Computed values

[r2SCAN shifted to the HSE06 gap + spin-orbit coupling] tetragonal K-Ca-Mg-Bi compound K2CaMgBi2 in P-4m2: n_∞ = 2.91, ion-clamped dielectric constant = 8.49, real refractive index (589 nm) = 3.56, Δn(λ → ∞) = 0.102, optical anisotropy Δn (589 nm) = 0.048, direct-transition absorption onset at α = 1 × 10⁴ cm⁻¹ = 0.94 eV
[r²SCAN] monoclinic Pd-Au compound Pd8Au3 in C2/m: elastic shear modulus = 43.2 GPa, Young's modulus E = 120 GPa, negative ratio of transverse to axial strain = 0.39, ρ = 13.9 g/cc, bulk modulus B = 175 GPa, universal elastic anisotropy index = 1.7
[r2SCAN with HSE06 band edges] monoclinic dysprosium sesquioxide, S substitutional on O, Wyckoff position 2a (0, 0, 0) (remark: further charges may be stable; 4f levels left out): transition level (0/2−) above E_v = 5.38 eV, transition level (0/2−) below E_c = 0.18 eV
[r²SCAN] monoclinic Ca2BN in C2/m: ρ = 2.20 g/cc, E_hull (compound itself excluded from the hull) = 15 meV per atom, cohesive energy per atom = 4.61 eV/atom, DOS at E_F = 0.29 per eV per atom
[r2SCAN with HSE06 band edges] CdO in Fm-3m, O vacancy, in the growth that favours it most (remark: further charges may be stable; Its formation energy is below zero at every Fermi level, so either the crystal takes up this defect in bulk, or a competing phase that would limit it isn't listed): energy of formation for net charge +2 with the electron chemical potential at the VBM = -2.44 eV, energy of formation for net charge +1 with the electron chemical potential at the VBM = -1.57 eV, energy of formation for net charge 0 with the electron chemical potential at the VBM = -0.67 eV
[r²SCAN] orthorhombic Hf-Au compound HfAu4 in Pnma: elastic shear modulus = 46.6 GPa, Young's modulus E = 128 GPa, negative ratio of transverse to axial strain = 0.37, ρ = 18 g/cc, bulk modulus B = 163 GPa, universal elastic anisotropy index = 0.63
[r2SCAN+rVV10] Y2TeS in R3m: interband ε_2 at 3 eV = 4.8, interband ε_2 at 5 eV = 6.8
[HISS] tetragonal gadolinium copper oxide in I4/mmm: computed energy gap = 0.00 eV; vs expt.: band gap 1.41 eV (powder, diffuse reflectance)